Calculated properties

Within r2SCAN meta-GGA, WRh₃Zn₂ (#123) is found to have an elastic constant (C11) of 382 GPa, an elastic constant (C12) of 131 GPa, an elastic constant (C13) of 191 GPa, an elastic constant (C33) of 265 GPa, an elastic constant (C44) of 142 GPa and an elastic constant (C66) of 96.9 GPa.
La18Ni12O41 (Cm) was studied in r2SCAN+U, where its electron effective mass equals 1.10 electron masses.
Al4Cr2O9 (P-3c1) was studied in r2SCAN meta-GGA, where its Curie Weiss temperature equals -177 K.
Within r2SCAN+SOC, holes in Na₂OsO₄ (#189) (remark: The undoped crystal's own electrons and holes change the coefficient by 10 μV/K or more up to 10¹⁹ per cm³ at 600 K and up to 10²⁰ at 900 K, and the second set's often at heavier doping and lower temperature too. Those values hang on the gap, and on giving electrons and holes the same relaxation time. r2SCAN usually makes a gap too narrow. HSE06 gives these bands a gap of 1.79 eV) is found to have a highest power factor over relaxation time (300 K) of 38 ×10¹⁰ W/(m K² s), a highest power factor over relaxation time (600 K) of 71 ×10¹⁰ W/(m K² s) and a highest power factor over relaxation time (900 K) of 90 ×10¹⁰ W/(m K² s).
Within r2SCAN meta-GGA, MoPt₂Ag (#123) is found to have a states at the Fermi level of 0.56 per eV per atom.
Within r2SCAN+rVV10 with HSE06 band edges, a H interstitial (Hᵢ) in ordered Hg₀.₅Zn₀.₅Se (#33) (at the defect's most favorable μ limit) is found to have a formation energy with Fermi level at valence band top (charge +1) of 0.64 eV, a formation energy with Fermi level at valence band top (charge 0) of 1.71 eV and a formation energy with Fermi level at valence band top (charge -1) of 3.55 eV.
Hg₃GeO₄ (#1) was studied in r2SCAN+rVV10 shifted to the HSE06 gap, where its refractive index at 589 nm (at 48° from a) equals 2.19, its refractive index at 589 nm (at 36° from b) equals 2.26 and its refractive index at 589 nm (another way at 48° from a) equals 2.70.
A (201̄)-oriented surface of dirubidium tungstate (Rb₂WO₄) (#12) (Rb termination above O, from the bulk band edges) was studied in r2SCAN meta-GGA, where its surface electron affinity equals -0.22 eV.
USe₂Cl (#63) was studied in r2SCAN+rVV10, where its mean Bader basin volume (U) equals 18.7 Å³, its mean Bader basin volume (Se) equals 28.5 Å³ and its mean Bader basin volume (Cl) equals 25.8 Å³.
Pca21 ZrO2(100) on Fm-3m Cu(100) was studied in r2SCAN+rVV10 (remark: this method missed its lab check), where its static permittivity of the film along the normal equals 21.0.
Cu₂TiSe₃ (#12) (evaluated at temperature T = 300 K) was studied in r2SCAN meta-GGA, where its cubic forces at classical thermal displacements percent of harmonic equals 21, its four phonon percent of heat carrying phonons scattering equals 9 and its tunnelling percent of conductivity equals 7.
Within GGA-PBEsol, PbSnMgTe₃ (#44) ((100) biaxial strain, ε = +2%) is found to have an energy relative to the unstrained cell of 6.270 meV/atom and a mean in-plane stress, positive in tension of 1.617 GPa.
ZrSn₂ (#70) was studied in PBEsol+SOC, where its resistivity at 300 K (a) equals 14 μΩ cm, its resistivity at 300 K (b) equals 17 μΩ cm and its resistivity at 300 K (c) equals 16 μΩ cm.
Within HSE06 hybrid DFT, Ca₂RhZrO₆ (#14) is found to have a calculated least direct gap of 1.54 eV.
Within r2SCAN meta-GGA, Mg5STe4 (I-4m2) is found to have a lowest optical phonon at the zone centre (negative if imaginary) of 42.45 cm⁻¹, a mean electronic relative permittivity of 4.826, a long-wavelength refractive index (mean over directions) of 2.197 and a birefringence (extraordinary less ordinary index) of 0.013.
Cd₂Ge₇O₁₆ (#117) was studied in r2SCAN meta-GGA, where its electron density of states mass equals 0.30 m_e, its effective density of conduction states at 300 K equals 4.2e+18 per cm³, its distance to the next conduction band equals 1.77 eV, its hole mass equals 13 m_e, its hole density of states mass equals 13 m_e and its effective density of valence states at 300 K equals 1.1e+21 per cm³.
SrMg3Hf2Zr2Sb8 (C2/m) was studied in r2SCAN meta-GGA (remark: doubtful), where its density of states within about 0.4 eV of the Fermi level equals 0.257 states/eV per atom.
Ca₂YAgTe₄ (#10) was studied in r2SCAN+rVV10, where its field gradient Vzz (Ag) equals 2.65 ×10²¹ V/m², its field gradient's asymmetry (Ag) equals 0.08, its field gradient Vzz (Y) equals -2.44 ×10²¹ V/m² and its field gradient's asymmetry (Y) equals 0.05.
In experiments on NbSiAs (P4/nmm), the volume is 16.04 Å³/atom (diffraction). NbSiAs (#129) was studied in r2SCAN+SOC, where its volume equals 16.2 Å³ per atom.
Pt(100) deposited on OsP₂(101) was studied in r2SCAN+rVV10 (remark: this method failed a lab check: work of separation), where its work of separation equals 3.80 J/m².
Au₃Si₂ (#167) was studied in r2SCAN meta-GGA, where its density equals 11.65 g/cm³, its cohesive energy equals 3.77 eV/atom and its states at Fermi level equals 0.432 per eV per atom.
plumboselite (Pb₃O₂(SeO₃)) (#36) was studied in r2SCAN+rVV10 and r2SCAN, where its strongest infrared line equals 388 cm-1, its strongest infrared line's intensity equals 1096 km/mol, its total infrared intensity equals 6920 km/mol and its highest polar longitudinal frequency equals 795 cm-1.
Sc₂ZrTe₄ (#12) was studied in r2SCAN meta-GGA, where its calculated band gap equals 0.00 eV.
Within HSE06+SOC, LaPS (#62) is found to have a undoped conductivity over relaxation time (600 K) of 0.0061 ×10¹⁸ per Ω m s and a undoped conductivity over relaxation time (900 K) of 0.11 ×10¹⁸ per Ω m s.
Within r2SCAN meta-GGA, PdPt₄Cu (#123) is found to have a magnetisation of 0.12 T and a spin polarisation at Fermi level of -13 %.
NiRhPt (#8) was studied in r2SCAN meta-GGA, where its sizes of spin moments (with spin-orbit coupling, Ni) equals 0.99 μB, its sizes of spin moments (with spin-orbit coupling, Rh) equals 0.69 μB, its sizes of spin moments (with spin-orbit coupling, Pt) equals 0.32 μB and its net spin moment (with spin-orbit coupling) equals 1.90 μB per formula unit.
Electron carriers in Zr₂RuPtSb₂ (#122) was studied in HSE06+SOC, where its highest power factor over relaxation time (300 K) equals 7.6 ×10¹⁰ W/(m K² s), its highest power factor over relaxation time (600 K) equals 22 ×10¹⁰ W/(m K² s) and its highest power factor over relaxation time (900 K) equals 39 ×10¹⁰ W/(m K² s).
Within r2SCAN meta-GGA, ScMgPt₂ (#123) is found to have a volume of 16.6 Å³ per atom.
Within r2SCAN meta-GGA, Sc₄MgRh₃ (#123) is found to have a shear modulus of 34.9 GPa, a Young's modulus of 94.8 GPa, a Poisson ratio of 0.36, a density of 6.01 g/cm³, a hydrostatic bulk modulus of 113 GPa and a universal anisotropy index of 0.76.
CaPb3Br8 (R-3m) was studied in r2SCAN+rVV10, where its energy above hull equals 34 meV/atom, its cohesive energy equals 3.28 eV/atom, its density equals 5.24 g/cm³ and its formation energy with spin-orbit coupling equals -1.261 eV/atom.
Within r2SCAN meta-GGA, Sr₂AuGa₃ (#187) is found to have a resistivity times mean free path along worst axis of 27.6 ×10⁻¹⁶ Ω m² and a spin polarisation of current of -10 %.
Within TM, aluminium niobate (AlNbO₄) (#109) (+2.25% shear deformation between [001] and [100]) is found to have an energy relative to the unstrained cell of 1.683 meV/atom and a shear stress of 2.316 GPa.